Q: What does r2SCAN give for a random solid solution of AlxHf1−xB2 (x = 0.5) (space group No. 191)?
A: The mean atomic volume is 9.3 Å^3/atom.

Q: What does r2SCAN+rVV10 give for Ag3RbTe2 (space group No. 12)?
A: The mean atomic volume is 28.1 Å^3/atom.
In the lab, Ag3RbTe2 (C2/m) shows a volume of 28.47 Å³/atom (diffraction).

Task: estimate the r2SCAN result for AlPt2CaSi (space group No. 119).
Answer: mean atomic volume 18.2 Å^3/atom

Q: What does HSE06 give for Li15Mn4O13P7 (space group No. 111)?
A: The mean atomic volume is 11.9 Å^3/atom.

Task: estimate the r2SCAN result for Cr5Te6Se2 (space group No. 12).
Answer: mean atomic volume 24.9 Å^3/atom

Q: What does r2SCAN+rVV10 give for IrNaSe2 (space group No. 227)?
A: The mean atomic volume is 19.8 Å^3/atom.

Q: What does r2SCAN give for Pd14TaSc (space group No. 123)?
A: The mean atomic volume is 15.2 Å^3/atom.

Task: estimate the vdW-DF-cx result for Ir3Mg (space group No. 44) (-2.25% biaxial strain in the (001) plane).
Answer: mean atomic volume 14.0 Å^3/atom

Q: What does MACE-MPA-0 (machine-learned potential) give for zirconium germanate (space group No. 65) (-0.75% biaxial strain in the (001) plane)?
A: The mean atomic volume is 11.4 Å^3/atom.
In the lab, unstrained ZrGeO4 (I41/a) shows a volume of 10.41 Å³/atom (diffraction).

Q: What does HSE06 give for Mg2HgS2Se (space group No. 160)?
A: The mean atomic volume is 24.9 Å^3/atom.

Task: estimate the vdW-DF-cx result for In3Al (space group Cmmm).
Answer: mean atomic volume 23.9 Å^3/atom

Q: What does r2SCAN give for Pd4AgHg3 (space group Cmmm)?
A: The mean atomic volume is 17.1 Å^3/atom.

Q: What does r2SCAN+rVV10 give for Ag2CuSbSe4 (space group I-4)?
A: The mean atomic volume is 25.4 Å^3/atom.

Q: What does PBEsol give for GaY3Se4S2 (space group No. 1) (+1.2% biaxial strain in the (001) plane)?
A: The mean atomic volume is 24.4 Å^3/atom.

Task: estimate the r2SCAN+rVV10 result for Pb2BaGeCl8 (space group No. 10).
Answer: mean atomic volume 28.0 Å^3/atom

Task: estimate the PET-OMat-S (machine-learned potential) result for thorium(IV) nitride (space group No. 166).
Answer: mean atomic volume 17.1 Å^3/atom
As measured, it has a volume of 16.94 Å³/atom (diffraction).

Q: What does r2SCAN+rVV10 give for Fe2SrSiP (space group No. 107)?
A: The mean atomic volume is 16.2 Å^3/atom.

Task: estimate the r2SCAN result for Al2Ga3N2SbP2 (space group No. 8).
Answer: mean atomic volume 17.2 Å^3/atom

Q: What does SevenNet-l3i5 (machine-learned potential) give for Hf4Cr2IrRh (space group P4/mmm)?
A: The mean atomic volume is 17.1 Å^3/atom.

Task: estimate the r2SCAN result for Al4GdPr3O12 (space group No. 155).
Answer: mean atomic volume 10.6 Å^3/atom

Task: estimate the r2SCAN result for Cu3PO4 (space group P-43m).
Answer: mean atomic volume 11.2 Å^3/atom

Task: estimate the EAM (force field) result for Al4Ag5 (space group No. 2) (-1.5% uniaxial strain along [001]).
Answer: mean atomic volume 16.8 Å^3/atom

Q: What does r2SCAN give for Sr3SeO6 (space group No. 14)?
A: The mean atomic volume is 13.8 Å^3/atom.

Q: What does r2SCAN give for Na5SiP3 (space group No. 14)?
A: The mean atomic volume is 20.8 Å^3/atom.

Q: What does r2SCAN give for LiAg2AlF6 (space group Fm-3m)?
A: The mean atomic volume is 11.0 Å^3/atom.

Task: estimate the r2SCAN result for Fe11CrY (space group No. 44).
Answer: mean atomic volume 13.3 Å^3/atom

Q: What does MACE-MPA-0 (machine-learned potential) give for tantalum pentoxide (space group No. 65)?
A: The mean atomic volume is 14.2 Å^3/atom.
In the lab, Ta2O5 (Pmmm) shows a volume of 12.73 Å³/atom (diffraction).

Q: What does r2SCAN give for VGaF3 (space group Pm-3m) (+2% biaxial strain in the (001) plane)?
A: The mean atomic volume is 14.4 Å^3/atom.

Task: estimate the LDA result for ZnMgLa2N (space group No. 123) (at 4.5 GPa).
Answer: mean atomic volume 20.2 Å^3/atom

Task: estimate the MACE-MPA-0 (machine-learned potential) result for SnAu2Sb2 (space group No. 166) (+3% biaxial strain in the (0001) plane).
Answer: mean atomic volume 25.2 Å^3/atom

Q: What does r2SCAN give for BaLi2Te2 (space group No. 164)?
A: The mean atomic volume is 31.6 Å^3/atom.

Task: estimate the LDA result for Cu3AgIr (space group No. 8).
Answer: mean atomic volume 12.7 Å^3/atom